MgHfAuIn (P4mm, no. 99); DFT-r2SCAN; principal component of the electric field gradient at the magnesium site 0.27 ×10²¹ V/m²; EFG asymmetry (Mg) 0.00; magnitude of the Mg quadrupole coupling constant 1.28 MHz; highest ν_NQR(Mg) 0.385 MHz; principal component of the electric field gradient at the hafnium site 12.1 ×10²¹ V/m²; EFG asymmetry (Hf) 0.00
KPaAs2 (R-3m), at 600 K; r2SCAN+rVV10; lattice thermal conductivity along the a axis within a single 100 nm grain 3.1 W m⁻¹ K⁻¹; lattice thermal conductivity κL of an individual 100 nm crystallite along the b axis 3.1 W m⁻¹ K⁻¹; lattice contribution to the thermal conductivity along c within one grain of size 100 nm 0.65 W m⁻¹ K⁻¹
junction between β-Al0.75Ga1.25O3 and β-Al0.25Ga1.75O3, (001) orientation, at the in-plane lattice constant of β-Al0.75Ga1.25O3; a dielectric-dependent hybrid with spin–orbit coupling; CBO (β-Al0.25Ga1.75O3 − β-Al0.75Ga1.25O3) -0.471 eV; calculated band gap of β-Al0.75Ga1.25O3 5.94 eV; calculated band gap of β-Al0.25Ga1.75O3 5.41 eV
MgTiPd4Zn2 (P4/mmm, no. 123); DFT-r2SCAN; plasma frequency ωp 4.92 eV; root-mean-square Fermi velocity 5.11 ×10⁵ m/s; ρ0 × λ 11.3 ×10⁻¹⁶ Ω m²; smallest principal plasma frequency 3.75 eV; largest principal plasma frequency 5.41 eV; resistivity scaling figure of merit ρλ for the best axis 9.23 ×10⁻¹⁶ Ω m²
Ba2YIn2Bi4 (C2/m); r2SCAN+rVV10; ε2^inter(0.5 eV) 21; ε2^inter(0.75 eV) 12; ε2^inter(1 eV) 13; ε2^inter(1.25 eV) 15; ε2^inter(1.5 eV) 12; ε2^inter(2 eV) 14
KNa2BiCl6 (R3, no. 146); r2SCAN+rVV10; average volume per atom 28.0 Å^3/atom
TlUOsO6 (Imma, no. 74); r2SCAN shifted to the HSE06 gap; refractive index at 589 nm for light polarized along a 4.94; RI at 589 nm (along b) 2.80; index of refraction along c at a wavelength of 589 nm 2.88
ZnSe(100)/Na2Se(111), lattice match 2; r2SCAN+rVV10; work of separation 0.638 J m⁻²; minimum distance across the interface d_min 2.43 Å; interface dipole (ID) 2.19 eV
BaVAs2O8 (P21/c); r2SCAN+U; F_vib(50 K) 73 meV per atom; F_vib(100 K) 70 meV per atom; F_vib(200 K) 59 meV per atom; F_vib(298 K) 41 meV per atom; F_vib(600 K) -50 meV per atom; F_vib(1000 K) -225 meV per atom
chalcopyrite Ga0.5Al0.5P, n-type carriers; r2SCAN with spin–orbit coupling; thermoelectric power (TEP) at 600 K with doping of 1e+18 per cubic centimetre -591 μV K⁻¹; thermoelectric power (TEP) at 600 K with doping of 1e+19 per cubic centimetre -393 μV K⁻¹; thermoelectric power (TEP) at 600 K with doping of 1e+20 per cubic centimetre -205 μV K⁻¹; thermoelectric power (TEP) at 600 K with doping of 1e+21 per cubic centimetre -75 μV K⁻¹
SnPbGe2 (Pmc2_1, no. 26); DFT-r2SCAN; cell length a 4.392 Å; cell length b 7.619 Å; c-axis length 7.232 Å; ρ 6.465 g/cm³; ⟨dNN⟩ 2.674 Å; minimum first-shell distance around Sn 2.653 Å
MnSO4·H2O (C2/c, no. 15); r2SCAN+U; average volume per atom 10.7 Å^3/atom; vs observed: volume = 10.59 Å³/atom (diffraction)